Crystal, Symmetry, Method, Remark, Result, measured
Nb8Fe, No. 69, r²SCAN, -, energy above hull 55 meV/atom; cohesive energy 6.19 eV/atom; states at Fermi level 1.07 per eV per atom; unenhanced Sommerfeld coefficient 22.68 mJ/(mol K²); density 8.53 g/cm³, -
Pd5ZnP, No. 123, r²SCAN, -, energy above hull 0.0 meV/atom; cohesive energy 4.13 eV/atom; states at Fermi level 0.30 per eV per atom; unenhanced Sommerfeld coefficient 4.90 mJ/(mol K²); density 10.13 g/cm³, -
BaZn3Sb3, No. 176, r²SCAN+rVV10, -, energy above hull 103 meV/atom; cohesive energy 2.63 eV/atom; states at Fermi level 0.38 per eV per atom; unenhanced Sommerfeld coefficient 6.16 mJ/(mol K²); density 5.42 g/cm³; formation energy with spin-orbit coupling -0.395 eV/atom, -
Y10Ga3Te3, No. 189, r²SCAN, -, energy above hull 36 meV/atom; cohesive energy 4.42 eV/atom; states at Fermi level 0.59 per eV per atom; unenhanced Sommerfeld coefficient 22.1 mJ/(mol K²); density 5.75 g/cm³; formation energy with spin-orbit coupling -0.883 eV/atom, -
Sr3Cu2RuO9, P-3m1, r²SCAN+U, -, energy above hull 63 meV/atom; states at Fermi level 0.41 per eV per atom; unenhanced Sommerfeld coefficient 14.4 mJ/(mol K²); density 6.00 g/cm³, -
Tb2Pd2Pb, P4/mbm, r²SCAN, 4f levels left out, energy above hull 0.0 meV/atom; states at Fermi level 0.52 per eV per atom; unenhanced Sommerfeld coefficient 6.15 mJ/(mol K²); density 10.93 g/cm³; formation energy with spin-orbit coupling -0.918 eV/atom, -
CuHgInTe3, Cm, r²SCAN+rVV10, -, energy above hull 4 meV/atom; cohesive energy 2.78 eV/atom; states at Fermi level 0.002 per eV per atom; unenhanced Sommerfeld coefficient 0.024 mJ/(mol K²); density 6.72 g/cm³; formation energy with spin-orbit coupling -0.273 eV/atom, -
SrPd3O6, No. 65, r²SCAN, -, energy above hull 0.0 meV/atom; cohesive energy 4.21 eV/atom; states at Fermi level 0.07 per eV per atom; unenhanced Sommerfeld coefficient 1.7 mJ/(mol K²); density 6.89 g/cm³, -
VNi3Pd2, No. 65, r²SCAN, -, energy above hull 67 meV/atom; cohesive energy 4.58 eV/atom; states at Fermi level 0.87 per eV per atom; unenhanced Sommerfeld coefficient 12.36 mJ/(mol K²); density 9.90 g/cm³, -
Ti8TaNb6, R-3, r²SCAN, -, energy above hull 84 meV/atom; cohesive energy 5.52 eV/atom; states at Fermi level 1.21 per eV per atom; unenhanced Sommerfeld coefficient 42.8 mJ/(mol K²); density 6.96 g/cm³; formation energy with spin-orbit coupling 0.081 eV/atom, -
Sc8CN3S3, No. 166, r²SCAN, -, energy above hull 39 meV/atom; cohesive energy 6.04 eV/atom; states at Fermi level 0.38 per eV per atom; unenhanced Sommerfeld coefficient 13.3 mJ/(mol K²); density 3.75 g/cm³, -
VPt3, No. 59, r²SCAN, -, energy above hull 23 meV/atom; cohesive energy 5.93 eV/atom; states at Fermi level 0.80 per eV per atom; unenhanced Sommerfeld coefficient 7.56 mJ/(mol K²); density 17.99 g/cm³; formation energy with spin-orbit coupling -0.488 eV/atom, "VPt3 (I4/mmm): formation enthalpy -110 kJ/mol, or -0.284 eV/atom (direct synthesis calorimetry at 1473 K)"